Formula & Space group & System & Method & Remark & Result & measured \\
\hline
zinc-blende AlP & F-43m & - & DFT-LDA & - & volume per atom 20 Å³/atom & - \\
BCaO4Y & R32 & - & DFT (r2SCAN) & - & crystallographic density Dx 3.88 g/cc; cohesive energy Ec 6.72 eV atom⁻¹ & - \\
B2EuF2O3 & P31m & - & r²SCAN+rVV10 & - & crystallographic density Dx 5.56 g/cc; cohesive energy Ec 6.35 eV atom⁻¹ & - \\
UNb2B4 & Immm & - & DFT (PBEsol) & - & magnetization M 0.0 μB/atom & - \\
H7Mg2Mn & Pmn2_1 & - & DFT (r2SCAN) & - & crystallographic density Dx 2.52 g/cc; formation energy ΔEcp relative to the most competing phases -8 meV/atom; cohesive energy Ec 2.52 eV atom⁻¹ & - \\
GeHfO8Si2 & C2 & - & MACE-MPA-0+D3(BJ) (machine-learned potential) & - & bulk modulus B 16 GPa & - \\
tetragonal BaO2 & I4/mmm & - & GW (G₀W₀@PBE) & - & theoretical bandgap energy 3.9 eV & - \\
AgI-IV & - & - & strained cells' stresses (r²SCAN+rVV10) & - & P-wave modulus (AMSET input) 26 GPa & - \\
Be2(CO3)F2 & Pba2 & - & hybrid DFT (HSE06) & - & theoretical smallest direct gap 8.62 eV & - \\
AuInLuPt & F-43m & - & DFT (PBE) & - & magnetization M 0.0 μB/atom & - \\
ordered Rb0.5K0.5LaTe2(010) surface & C2/m & 7.1 Å film & vdW-DF-cx & doubtful: it includes the strain energy of another functional's geometry & surface energy γ 0.6 J m⁻² & - \\
spinel Cr2Se4Zn & - & - & r²SCAN+rVV10 & - & theoretical bandgap energy 0.6 eV & optical gap 1.28 eV (at room temperature, by optical measurement, on a single crystal) \\
GeSi7 & P3m1 & - & PET-OMAD-S (machine-learned potential) & - & Voigt–Reuss–Hill shear modulus 48.39 GPa; E_VRH 121.5 GPa; elastic stiffness coefficient c11 150.9 GPa; elastic stiffness coefficient c12 54.49 GPa; elastic stiffness coefficient c13 37.90 GPa; elastic stiffness coefficient c33 184.4 GPa & - \\
Cr2Si2Y & I4/mmm & - & DFT (PBE) & - & crystallographic density Dx 5.06 g/cc; formation energy ΔEcp relative to the most competing phases 61 meV/atom; cohesive energy Ec 4.80 eV atom⁻¹; density of states at the Fermi level 0.36 per eV per atom & - \\
ordered In0.5Ga0.5S0.5Se0.5 & P3m1 & ultrathin sheet, 2 layers & PBE+D3(BJ) & - & energy of cleavage 0.3 J m⁻² & - \\
AlGaN3Sc & P3m1 & on the lattice of ScInAlN3 & DFT (PBE) & - & hole effective mass mh* harmonically averaged over directions 0.662 mₑ & - \\